pyrite-type AuSb2: calculated and measured properties

Density: measured: 9.98 g/cm³ (aurostibite, synthetic) | calculated: LDA 10.06 g/cm³; r2SCAN 9.58 g/cm³; PBE 9.382 g/cm³; r²SCAN+rVV10 9.73 g/cm³; optB86b-vdW 9.54 g/cm³; PBEsol 9.855 g/cm³
Volume: measured: 24.60 Å³/atom (diffraction) | calculated: PET-OMAD-S (machine-learned potential) 24.76 Å³/atom; PBEsol 24.74 Å³/atom; revTPSS 24.75 Å³/atom; vdW-DF2 29.81 Å³/atom; r²SCAN+rVV10 25.06 Å³/atom; PBE 25.99 Å³/atom; PET-MAD-S 1.6 (machine-learned potential) 25.7 Å³/atom; PET-OMat-S (machine-learned potential) 25.79 Å³/atom; MACE-MPA-0 (machine-learned potential) 25.99 Å³/atom; LDA 24.8 Å³/atom; optB86b-vdW 25.56 Å³/atom; r2SCAN 25.45 Å³/atom
Superconducting temperature: measured: 0.58 K | calculated: r2SCAN 0.12 K; isotropic Eliashberg theory in PBEsol 0.2 K; PBEsol + SOC, by McMillan's formula 0.36 K; PBEsol + SOC, by Allen and Dynes formula 0.36 K; PBEsol + SOC 0.3 K; anisotropic Eliashberg theory in PBEsol 0.3 K; r²SCAN, by Allen and Dynes formula 0.15 K; r²SCAN, by McMillan's formula 0.15 K
Heat capacity at 300 K: measured: 18.5 cal/(mol K) (heat capacity, 298 K); 79.5 J/(mol K) (heat capacity, 298 K); 76.02 J/(mol K) (heat capacity, 298.15 K, adiabatic calorimetry) | calculated: PBEsol 74.7 J/(K mol AuSb2); r2SCAN 75 J/(K mol AuSb2); PET-OMAD-S (machine-learned potential) 74.01 J/(K mol AuSb2)
Entropy at 300 K: measured: 119.3 J/(mol K) (standard entropy, 298 K); 133.4 J/(mol K) (standard entropy, 298.15 K, adiabatic calorimetry); 119.2 J/(mol K) (standard entropy, 298 K); 28.5 cal/(mol K) (standard entropy, 298 K) | calculated: PBEsol 134.2 J/(K mol AuSb2); PET-OMAD-S (machine-learned potential) 134.2 J/(K mol AuSb2)
Lattice constant a: measured: 6.658 Å (C2); 6.65 Å (C2 (pyrite type), diffraction) | calculated: PBEsol 6.671 Å; r2SCAN 6.731 Å; PBE 6.781 Å; LDA 6.625 Å